Computed values

compound	symmetry	system	theory	result	experimental value
monoclinic Rb3BaAc2O6	C2/m	-	r2SCAN	nearest neighbours (Ac–O) 2.50 Å; nearest neighbours (Ba–O) 2.71 Å; nearest neighbours (Rb–O) 2.91 Å	-
tetragonal AlPd6Te	P4/mmm	-	r2SCAN+SOC	volume 15.6 Å³ per atom	-
matlockite-type strontium fluorochloride	-	-	optB88-vdW	volume 19.8 Å³ per atom	volume = 19.74 Å³/atom (diffraction)
Ce2Ni7-type La2Ni7	-	-	r2SCAN	elastic constant (C11) 197 GPa; elastic constant (C12) 114 GPa; elastic constant (C13) 85.6 GPa; elastic constant (C33) 211 GPa; elastic constant (C44) 46.9 GPa	-
orthorhombic Na3AgO2	Ibam	-	r2SCAN	field gradient Vzz (Ag) -22.3 ×10²¹ V/m²; field gradient's asymmetry (Ag) 0.57; field gradient Vzz (O) 7.39 ×10²¹ V/m²; field gradient's asymmetry (O) 0.07; quadrupole coupling size (O) 4.57 MHz; highest NQR line (O) 1.37 MHz	-
monoclinic ordered As2Se1.5Te1.5	Cm	-1% biaxial strain in the (100) plane	GW (G0W0 from r2SCAN)	calculated smallest direct gap 0.771 eV	-
cubic ScPdAuSn	F-43m	-	r2SCAN	nearest neighbours (Pd–Sn) 2.88 Å; nearest neighbours (Sc–Au) 2.88 Å; nearest neighbours (Sc–Pd) 2.88 Å	-
monoclinic ordered RuAs0.5P1.5	Pm	-	r2SCAN shifted to the HSE06 gap	refractive index at long wavelengths 3.98; electronic permittivity 15.9; refractive index at 589 nm 4.95; birefringence at long wavelengths 0.410; birefringence at 589 nm 0.745; onset of direct absorption at 1 per μm 1.65 eV	-
trigonal CaRu2O6	P-31m	-	r2SCAN	highest phonon frequency 666 cm-1; highest longitudinal phonon frequency at gamma 655 cm-1; mean phonon frequency 369 cm-1; Debye temperature of the mean phonon frequency 707 K; widest phonon gap 82 cm-1; zero point energy 68.6 meV/atom	-
BiFeF6	R-3	-	HSE06	calculated band gap 4.19 eV	-
BaSrBi2O2Te3	Cm	-	PBEsol	shear modulus (Hill average) 18.81 GPa; Young's modulus (Hill average) 47.48 GPa; Poisson's ratio (Hill average) 0.262; longitudinal speed of sound in a polycrystal 2.920 km/s; transverse speed of sound in a polycrystal 1.657 km/s	-
Tl3Mn2NpSe6	C2/m	-	r2SCAN+rVV10	formation energy -0.90 eV per atom	-